First-principles data

- Pt₈B₂P [C2/m]: r2SCAN (remark: metallic, and in good metals electrons carry most of the heat) B/G 3.79, longitudinal wave velocity 3.93 km s⁻¹, shear sound velocity 1.74 km s⁻¹, average acoustic velocity 1.96 km s⁻¹, Debye temperature θ_D 241 K, minimum phonon thermal conductivity 0.70 W/m·K
- lithium ruthenate (Li₂RuO₃) [C2/m]: r2SCAN B/G 1.59, longitudinal wave velocity 6.78 km s⁻¹, shear sound velocity 3.96 km s⁻¹, average acoustic velocity 4.40 km s⁻¹, Debye temperature θ_D 636 K, minimum phonon thermal conductivity 1.9 W/m·K
- primitive-mixed CuAu CZTS: r2SCAN B/G 2.44, longitudinal wave velocity 5.11 km s⁻¹, shear sound velocity 2.63 km s⁻¹, average acoustic velocity 2.94 km s⁻¹, Debye temperature θ_D 324 K, minimum phonon thermal conductivity 0.79 W/m·K [observed: Cu2ZnSnS4 (I-4): Debye temperature = 294 K (polycrystal, calorimetric, relaxation calorimetry)]
- Cu₂HgSiSe₂S₂ [Fmm2]: r2SCAN B/G 2.64, longitudinal wave velocity 4.32 km s⁻¹, shear sound velocity 2.17 km s⁻¹, average acoustic velocity 2.43 km s⁻¹, Debye temperature θ_D 263 K, minimum phonon thermal conductivity 0.64 W/m·K
- Zr₃Fe₈Ir [R3m]: r2SCAN (remark: metallic, and in good metals electrons carry most of the heat) B/G 1.84, longitudinal wave velocity 5.56 km s⁻¹, shear sound velocity 3.12 km s⁻¹, average acoustic velocity 3.47 km s⁻¹, Debye temperature θ_D 426 K, minimum phonon thermal conductivity 1.1 W/m·K
- La₃Ag₃Al₈ [Immm]: r2SCAN (remark: metallic, and in good metals electrons carry most of the heat) B/G 1.51, longitudinal wave velocity 5.21 km s⁻¹, shear sound velocity 3.09 km s⁻¹, average acoustic velocity 3.42 km s⁻¹, Debye temperature θ_D 369 K, minimum phonon thermal conductivity 0.83 W/m·K
- SrMnTeO6 [P312]: r²SCAN+U B/G 2.03, longitudinal wave velocity 6.00 km s⁻¹, shear sound velocity 3.27 km s⁻¹, average acoustic velocity 3.65 km s⁻¹, Debye temperature θ_D 456 K, minimum phonon thermal conductivity 1.2 W/m·K
- Cu2InO4 [I41/a]: r2SCAN B/G 2.54, longitudinal wave velocity 6.16 km s⁻¹, shear sound velocity 3.13 km s⁻¹, average acoustic velocity 3.51 km s⁻¹, Debye temperature θ_D 480 K, minimum phonon thermal conductivity 1.5 W/m·K
- γ-lithium phosphate: r2SCAN B/G 1.74, longitudinal wave velocity 7.41 km s⁻¹, shear sound velocity 4.23 km s⁻¹, average acoustic velocity 4.70 km s⁻¹, Debye temperature θ_D 654 K, minimum phonon thermal conductivity 1.9 W/m·K
- Li2S2O6·2H2O [Pnma]: r²SCAN+rVV10 B/G 1.44, longitudinal wave velocity 5.22 km s⁻¹, shear sound velocity 3.13 km s⁻¹, average acoustic velocity 3.46 km s⁻¹, Debye temperature θ_D 489 K, minimum phonon thermal conductivity 1.4 W/m·K
- ErPdCu4 [F-43m]: r2SCAN (remark: metallic, and in good metals electrons carry most of the heat) B/G 2.90, longitudinal wave velocity 4.41 km s⁻¹, shear sound velocity 2.14 km s⁻¹, average acoustic velocity 2.41 km s⁻¹, Debye temperature θ_D 297 K, minimum phonon thermal conductivity 0.83 W/m·K
- Y4P2Te [R-3m]: r²SCAN+rVV10 (remark: metallic, and in good metals electrons carry most of the heat) B/G 1.72, longitudinal wave velocity 4.97 km s⁻¹, shear sound velocity 2.84 km s⁻¹, average acoustic velocity 3.16 km s⁻¹, Debye temperature θ_D 315 K, minimum phonon thermal conductivity 0.66 W/m·K